- LiNiIrO4 in Imma: hybrid DFT (HSE06) theoretical minimum direct band gap 0.78 eV
- rhombohedral NiO4PRb in No. 148: r2SCAN+U theoretical minimum direct band gap 4.15 eV
- cubic ordered ZnTe0.75Se0.25 in No. 215: hybrid DFT (HSE06) theoretical minimum direct band gap 1.98 eV, ρ_calc 5.46 g/cm3, formation energy ΔEcp relative to the most competing phases 18 meV atom⁻¹
- Mg2TaO4 in P1: DFT (r2SCAN) theoretical minimum direct band gap 1.00 eV
- hexagonal Ba3LaO9Ru2 in No. 194: hybrid DFT (HSE06) theoretical minimum direct band gap 1.78 eV
- Cu3(CO3)2(OH)2 in P21/c: r2SCAN+U theoretical minimum direct band gap 2.13 eV
- monoclinic Au2O4Zn in No. 12: hybrid DFT (HSE06) theoretical minimum direct band gap 2.60 eV
- monoclinic AlAs3CdSi in No. 9: HSEsol theoretical minimum direct band gap 2.12 eV, theoretical SOC-corrected band gap 1.75 eV, ρ_calc 4.70 g/cm3, formation energy ΔEcp relative to the most competing phases 15 meV atom⁻¹
- tetragonal GaO6SnTa in No. 102: r2SCAN+rVV10 theoretical minimum direct band gap 2.78 eV
- triclinic Fr2Li2O4Si in No. 2: DFT (r2SCAN) theoretical minimum direct band gap 4.00 eV, theoretical SOC-corrected band gap 3.87 eV, theoretical SOC-corrected minimum direct gap 4.00 eV
- cubic CeK2O6Pu in No. 225: hybrid DFT (HSE06) theoretical minimum direct band gap 2.42 eV
- monoclinic Cl3IW in No. 15: hybrid DFT (HSE06) theoretical minimum direct band gap 1.26 eV
- monoclinic O4PbSe in No. 14: hybrid DFT (HSE06) theoretical minimum direct band gap 5.09 eV, theoretical SOC-corrected band gap 4.74 eV, theoretical SOC-corrected minimum direct gap 4.81 eV [experiment: band gap = 4.3 eV (powder, diffuse reflectance)]
- cubic GdH6RbRu in No. 216: hybrid DFT (HSE06) theoretical minimum direct band gap 3.46 eV
- cubic ordered Cs0.25Rb0.75Cl in No. 221: hybrid DFT (HSE06) theoretical minimum direct band gap 6.09 eV, theoretical SOC-corrected band gap 6.02 eV
- monoclinic GeO6Te2 in No. 14: GW (G0W0 from r2SCAN) theoretical minimum direct band gap 6.30 eV, quasi-particle pole strength at the valence band top 0.78, quasi-particle pole strength at the conduction band bottom 0.82, theoretical SOC-corrected band gap 6.14 eV, theoretical SOC-corrected minimum direct gap 6.23 eV
- orthorhombic AgF8Ra2 in No. 71: hybrid DFT (HSE06) theoretical minimum direct band gap 2.81 eV, theoretical SOC-corrected band gap 2.78 eV
- monoclinic Cl6Hg3S2Zr in No. 14: hybrid DFT (HSE06) theoretical minimum direct band gap 4.05 eV
- chalcopyrite As2BeGe: HSE06+D3 theoretical minimum direct band gap 1.59 eV, theoretical SOC-corrected band gap 1.10 eV, ρ_calc 5.08 g/cm3, formation energy ΔEcp relative to the most competing phases -64 meV atom⁻¹
- monoclinic GaN4Sr3Y in No. 11, NSP calculation: DFT (r2SCAN) theoretical minimum direct band gap 1.13 eV
- monoclinic AgCl5MnRb in No. 15: hybrid DFT (HSE06) theoretical minimum direct band gap 1.16 eV
- orthorhombic KBr·H2O in No. 51: hybrid DFT (HSE06) theoretical minimum direct band gap 5.71 eV, theoretical SOC-corrected band gap 5.58 eV, theoretical SOC-corrected minimum direct gap 5.58 eV
- GaAl2P3 in Cc: GW (G0W0 from r2SCAN) theoretical minimum direct band gap 2.94 eV, quasi-particle pole strength at the valence band top 0.77, quasi-particle pole strength at the conduction band bottom 0.80, theoretical SOC-corrected band gap 2.58 eV, theoretical SOC-corrected minimum direct gap 2.94 eV
- RbCrOsO6 in P312: hybrid DFT (HSE06) theoretical minimum direct band gap 1.24 eV, theoretical SOC-corrected band gap 1.13 eV
- orthorhombic BeF4H8N2 in No. 62: hybrid DFT (HSE06) theoretical minimum direct band gap 9.07 eV, theoretical SOC-corrected band gap 9.07 eV
- triclinic Cl8H2PtSr in No. 2: hybrid DFT (HSE06) theoretical minimum direct band gap 3.23 eV, theoretical SOC-corrected band gap 3.08 eV, theoretical SOC-corrected minimum direct gap 3.25 eV
- monoclinic In2S4Zn in No. 10: hybrid DFT (HSE06) theoretical minimum direct band gap 2.57 eV, theoretical SOC-corrected band gap 2.57 eV [experiment: In2S4Zn (hexagonal, P63mc): band gap = 2.4 eV (powder, UV-vis diffuse reflectance); In2S4Zn (phase not stated): band gap = 2.29 eV]
- trigonal NpO6Pa2 in No. 164: hybrid DFT (HSE06) theoretical minimum direct band gap 0.38 eV
- monoclinic C15H15BF4N2 in No. 4: hybrid DFT (HSE06) theoretical minimum direct band gap 3.88 eV, theoretical SOC-corrected band gap 3.70 eV
- triclinic AgAu2CuSi2Te8Zn2 in No. 1: hybrid DFT (HSE06) theoretical minimum direct band gap 1.16 eV
- trigonal Cl6RbScZn in No. 163: hybrid DFT (HSE06) theoretical minimum direct band gap 5.34 eV, theoretical SOC-corrected band gap 5.31 eV
- triclinic C14H13CuN5O2 in No. 2: r2SCAN+rVV10 theoretical minimum direct band gap 1.41 eV